Computed values

La2Ni4InGe3 in P-4m2; r2SCAN; Drude plasma frequency 4.06 eV; rms electron group velocity at E_F 4.03 ×10⁵ m/s; product of electrical resistivity ρ and carrier mean free path λ 13.3 ×10⁻¹⁶ Ω m²; ω_p,min 3.25 eV; ħω_p (max) 4.40 eV; product of resistivity and electron mean free path along the most favourable axis 10.8 ×10⁻¹⁶ Ω m²
Ni13Nd3B2 in P6/mmm; vdW-DF-cx; lattice parameter a 4.967 Å; unit-cell parameter c 10.834 Å [expt.: a = 5.026, c = 10.959 Å (298 K)]
double perovskite barium lutetium tantalate, hole-type charge carriers; r2SCAN with spin–orbit coupling; absolute Seebeck coefficient S(T = 600 K) at doping level N = 1e+18 cm⁻³ 797 μV/K; absolute Seebeck coefficient S(T = 600 K) at doping level N = 1e+19 cm⁻³ 599 μV/K; absolute Seebeck coefficient S(T = 600 K) at doping level N = 1e+20 cm⁻³ 402 μV/K; absolute Seebeck coefficient S(T = 600 K) at doping level N = 1e+21 cm⁻³ 211 μV/K
Zn5Ni4La2 in Fmmm; r2SCAN; elastic shear modulus 36.4 GPa; E-modulus 97.1 GPa; lateral contraction ratio ν 0.33; density 7.56 g/cm^3; hydrostatic bulk modulus 96.7 GPa; universal elastic anisotropy index 0.66
LaAu6Al3 in P1; r2SCAN; second-order elastic constant C24 -7.5 GPa; second-order elastic constant C25 -9.1 GPa; second-order elastic constant C26 -9.0 GPa; second-order elastic constant C34 10.4 GPa; second-order elastic constant C35 1.6 GPa; second-order elastic constant C36 -3.3 GPa
CrAg3O4F in P-43m; r2SCAN; bulk modulus B_0 76 GPa
VInNdN3 in P2_1/c; r2SCAN; density 6.53 g/cm^3; energy relative to competing phases 53 meV atom⁻¹; electronic DOS g(E_F) 0.21 per eV per atom
Mg6Se5S in C2/m, 300 K; r2SCAN; lattice thermal conductivity 4.8 W/(m·K); isotope-pure lattice thermal conductivity (LTC) 4.9 W/(m·K); κ_L at 100 nm grain size 2.9 W/(m·K); lattice heat diffusivity 2.5 mm²/s; volumetric heat capacity at constant volume 1.94 MJ/(m³ K); heat-capacity-weighted anharmonic linewidth-to-frequency ratio in percent 3.2
AlGa2Ir2CoTi3 in Amm2; r2SCAN; bulk modulus B_0 188 GPa
rubidium iron molybdate (RbFeMo2O8) in P-3m1; HSE06; magnitude of the largest Fe magnetic moment within atomic spheres 4.09 Bohr magnetons [expt.: RbFeMo2O8 (P-3): ordered moment = 3.9 μB (for Fe, 2 K, neutron diffraction)]
C14 Cr2Nb; r2SCAN; worst-axis ρ_0λ 19.3 ×10⁻¹⁶ Ω m²
Pt2Pr2O7 in Fd-3m, temperature: 300; r2SCAN+rVV10; highest principal lattice thermal conductivity (LTC) at 300 K from an r2SCAN phonon BTE calculation 15.67 W/(m·K); isotopically pure average lattice thermal conductivity at 300 K (r2SCAN, BTE) 15.71 W/(m·K); four-phonon (4ph) share of scattering among the phonons responsible for heat transport at 300 K from the Peierls–Boltzmann equation in r2SCAN 6.0 %; mean free path above which phonons carry half of the heat at 300 K (Boltzmann transport, r²SCAN) 179.2 nm; κ_L along a at 300 K (BTE, r2SCAN) 15.67 W/(m·K); b-axis lattice thermal conductivity at 300 K from the Boltzmann transport equation with r2SCAN 15.67 W/(m·K)
Zr3BeO in Cmcm; r2SCAN; density 6.24 g/cm^3; energy relative to competing phases 8 meV atom⁻¹; cohesive energy 6.01 eV atom⁻¹; electronic DOS g(E_F) 0.77 per eV per atom
InHg2NaS4 in I-42m; r2SCAN+rVV10; ΔE_hull 71 meV atom⁻¹; cohesive energy 2.81 eV atom⁻¹; density 5.35 g/cm^3; formation enthalpy with spin-orbit coupling -0.615 eV atom⁻¹
CdI2-type silicon disulfide in P-3m1; r2SCAN+rVV10; Pugh's ratio B/G 1.43; speed of sound (longitudinal) 5.67 km/s; transverse elastic wave velocity v_t 3.41 km/s; Debye sound velocity v_D 3.77 km/s; θ_D 426 K; amorphous limit of the lattice thermal conductivity 1.0 W/(m·K)
crystalline ZrAlC2 on amorphous Al2O3 with 7 O/nm² between them; r2SCAN (remark: a learned potential made the glass; this method failed its lab check); effective work function (EWF) 4.748 eV